Measurements on EuTe (Fm-3m) find a volume of 35.68 Å³/atom (diffraction).
Q: What does LDA give for rock-salt EuTe?
A: The volume is 31.3 Å^3/atom.

Q: What does r2SCAN give for Ti3CuGa2 (Cmmm, orthorhombic)?
A: The volume is 15.2 Å^3/atom.

Q: What does r2SCAN give for Ca5Ag4Al (P4/mmm, tetragonal)?
A: The volume is 25.2 Å^3/atom.

Task: estimate the r2SCAN result for Na3U2PuN6 (C2/m, monoclinic).
Answer: volume 15.0 Å^3/atom

Task: estimate the HSE06 result for La2CuFeO6 (R-3).
Answer: volume 11.7 Å^3/atom

Task: estimate the r²SCAN+rVV10 result for Mg2Mn2SeTe3 (P-4m2, tetragonal) (remark: not the ground state).
Answer: volume 30.8 Å^3/atom

Q: What does PBEsol give for SnGeSi6 (P1, triclinic)?
A: The volume is 21.9 Å^3/atom.

Task: estimate the r²SCAN+rVV10 result for Ba2CuAgAs2 (P-6m2, hexagonal).
Answer: volume 26.1 Å^3/atom

Task: estimate the r2SCAN result for Ca6ZnIn3 (P21/m).
Answer: volume 29.3 Å^3/atom

Task: estimate the r²SCAN+rVV10 result for Nb2PdSe2S4 (C2/m, monoclinic).
Answer: volume 20.3 Å^3/atom

Q: What does rev-vdW-DF2 give for SrMgAu2Ga2 (P-3m1)?
A: The volume is 21.4 Å^3/atom.

In the lab, unstrained CsPbI3 (Pnma) shows a volume of 44.51 Å³/atom (295 K, diffraction).
Q: What does WC give for CsPbI3 (Cmcm, orthorhombic) (ε_biax = -0.8% in the (001) plane)?
A: The volume is 43.6 Å^3/atom.

Q: What does r2SCAN give for EuNi3N3 (C2/c, monoclinic)?
A: The volume is 11.6 Å^3/atom.

In the lab, unstrained Mg (P63/mmc) shows a volume of 23.79 Å³/atom (diffraction).
Q: What does PBEsol give for hexagonal close-packed Mg (ε_biax = +3% in the (0001) plane) (remark: doubtful: the k-mesh, or the interpolation on it, may be too coarse)?
A: The volume is 23.4 Å^3/atom.

Task: estimate the PBEsol result for Pb2ZnSnTe4 (R-3m, rhombohedral).
Answer: volume 29.9 Å^3/atom

Experimentally, Er (P63/mmc) has a volume of 30.50 Å³/atom (43 K, diffraction).
Task: estimate the r2SCAN result for hcp Er.
Answer: volume 31.1 Å^3/atom

Q: What does HSE06 give for La6GdSe8 (Fm-3m, cubic) (ε_biax = -1.2% in the (001) plane)?
A: The volume is 28.9 Å^3/atom.

In the lab, WIr3 (P63/mmc) shows a volume of 14.35 Å³/atom (diffraction).
Q: What does HSE06 give for D019 WIr3?
A: The volume is 14.2 Å^3/atom.

Task: estimate the r²SCAN+U result for MgCo2MnO6 (R3).
Answer: volume 9.1 Å^3/atom

Q: What does r2SCAN give for LaSc2Al3 (P4/mmm, tetragonal)?
A: The volume is 21.8 Å^3/atom.

Q: What does PBEsol give for Cd2Hg4S3Se3 (P3m1, trigonal) (ε_biax = +1.2% in the (0001) plane)?
A: The volume is 27.3 Å^3/atom.

Q: What does r²SCAN+rVV10 give for RbRe2O4F7 (P2/c, monoclinic)?
A: The volume is 14.3 Å^3/atom.

Q: What does rev-vdW-DF2 give for ZrTaS2Te2 (P3m1)?
A: The volume is 24.2 Å^3/atom.

Q: What does r2SCAN give for Ca2ZrNbN4 (P2/m)?
A: The volume is 12.6 Å^3/atom.

Task: estimate the optB86b-vdW result for Pb3Sn2SeTe4 (I4mm, tetragonal) (under 1.5 GPa pressure).
Answer: volume 31.5 Å^3/atom

In the lab, Sr4V2O4(Se2O5)(SeO3)4 (Fdd2) shows a volume of 14.90 Å³/atom (296 K, diffraction).
Task: estimate the BEEF-vdW result for Sr4V2O4(Se2O5)(SeO3)4 (Fdd2, orthorhombic).
Answer: volume 16.3 Å^3/atom

Q: What does HSE06 give for Gd3TiO5N (Cmc2_1, orthorhombic)?
A: The volume is 14.2 Å^3/atom.

Q: What does r²SCAN+U give for FeTiIrO6 (P-31c, trigonal)?
A: The volume is 10.4 Å^3/atom.

Q: What does PBEsol give for TiIrO4 (Pmmm, orthorhombic)?
A: The volume is 10.5 Å^3/atom.

Q: What does PBEsol0 give for Rb2PdH6 (Fm-3m, cubic)?
A: The volume is 16.7 Å^3/atom.

Task: estimate the r²SCAN+rVV10 result for CsCuZrTeSe2 (Cmcm, orthorhombic).
Answer: volume 29.0 Å^3/atom

Q: What does r²SCAN+rVV10 give for Rb4Pu3SbTe8 (R-3m, rhombohedral)?
A: The volume is 38.2 Å^3/atom.